Experimental results

- Tl2GeTe5 (tetragonal, P4/mbm, 32 atoms per cell): volume of the conventional unit cell (lab-measured) 1014 Å³, or 31.68 Å³ per atom
- ErNi4Au (MgSnCu4 type, F-43m, Z = 4, X-ray diffraction): volume of the conventional unit cell (lab-measured) 344.6 Å³, or 14.36 Å³ per atom
- BaAl2B2O7 (R32, hexagonal axes, 36 atoms per cell): volume of the conventional unit cell (lab-measured) 528 Å³, or 14.67 Å³ per atom
- NdMg2Ni9 (R-3m, hexagonal axes, Z = 3): volume of the conventional unit cell (lab-measured) 494.9 Å³, or 13.75 Å³ per atom
- CsNiCl3 (hexagonal, P63/mmc, 10 atoms per cell): volume of the conventional unit cell (lab-measured) 264.7 Å³, or 26.47 Å³ per atom
- Zn(OH)2 (brucite type, P-3m1, Z = 1): volume of the conventional unit cell (lab-measured) 40.94 Å³, or 8.19 Å³ per atom
- TiS2 (P-3m1, Z = 1): volume of the conventional unit cell (lab-measured) 57.42 Å³, or 19.14 Å³ per atom
- FeSi (B20, P213, Z = 4): volume of the conventional unit cell (lab-measured) 90.08 Å³, or 11.26 Å³ per atom